{"formula": "PaCe₃Tl₃S₈", "sg": "R3̄m, #166", "xc": "r2SCAN+rVV10", "EFG V_zz (Tl) [×10²¹ V/m²]": -6.17, "η_Q(Tl)": 0.22}
{"formula": "W₂V₃O₁₂", "sg": "Pbcn, #60", "xc": "HSE06", "calculated energy gap for one spin direction [eV]": 3.74}
{"formula": "VFe4Zn", "sg": "F-43m", "xc": "r2SCAN", "average atomic basin volume of vanadium from Bader analysis [Å^3]": 11.6, "average atomic basin volume of iron from Bader analysis [Å^3]": 12.8, "average atomic basin volume of zinc from Bader analysis [Å^3]": 13.5}
{"formula": "MgLiSbO₄", "sg": "P4₁22, #91", "xc": "a hybrid's calculation of manganese's light (HSE06 ΔSCF on r2SCAN+U's structure, scaled to measurement)", "Mn²⁺ emission energy [eV]": 2.28}
{"formula": "BiSb₃Te₆", "sg": "R3̄m, #166", "xc": "r2SCAN+rVV10", "6s orbital population per Bi atom (occupied states)": 2.0, "Bi 6s-band center vs. VBM (occupied states) [eV]": -11.20, "6p orbital population per Bi atom (occupied states)": 2.6, "5s orbital population per Sb atom (occupied states)": 1.9, "Sb 5s-band center vs. VBM (occupied states) [eV]": -9.11, "5p orbital population per Sb atom (occupied states)": 2.8}
{"formula": "Al₂PON₃", "sg": "P2₁/m, #11", "xc": "DD-r2SCANH", "calculated bandgap [eV]": 5.3}
{"formula": "Ga₇Te₁₀", "sg": "R32, #155", "xc": "r2SCAN+rVV10", "G [GPa]": 17.5, "modulus of elasticity [GPa]": 42.7, "Poisson's coefficient ν": 0.22, "mass per unit volume [g cm⁻³]": 5.48, "modulus of hydrostatic compression [GPa]": 25.0, "elastic anisotropy index Aᵁ": 0.18}
{"formula": "Sn₂K₂Se₃", "sg": "P2₁3, #198", "xc": "rev-vdW-DF2", "E_f [eV per atom]": -0.8}
{"formula": "YAg2CuF8", "sg": "P-1", "xc": "r2SCAN+U", "EFG V_zz (Ag) [×10²¹ V/m²]": 10.6, "η_Q(Ag)": 0.64, "EFG V_zz (Y) [×10²¹ V/m²]": 5.45, "η_Q(Y)": 0.86, "EFG V_zz (Cu) [×10²¹ V/m²]": -16.2, "η_Q(Cu)": 0.09}
{"formula": "Pt₃CdO₆", "sg": "Cmmm, #65", "case": "at 600 K", "xc": "r2SCAN", "median free path of the heat carriers [nm]": 71, "median group speed of heat-conducting phonon modes [km s⁻¹]": 2.7, "median lifetime of heat-carrying phonons [ps]": 21}
{"formula": "Cd₂MgO₃", "sg": "Cmc2₁, #36", "xc": "r2SCAN", "remark": "signs depend on the cell's orientation", "electronic EO coefficient r33^el [pm/V]": 5.25, "electronic EO coefficient r13^el [pm/V]": -1.42, "electronic EO coefficient r51^el [pm/V]": -1.39, "electronic EO coefficient r23^el [pm/V]": -0.95, "electronic EO coefficient r42^el [pm/V]": -0.94}
{"formula": "Sn4AsTe7", "sg": "P-3m1", "xc": "r2SCAN+rVV10", "average imaginary part of the interband relative permittivity (800–2500 nm)": 23}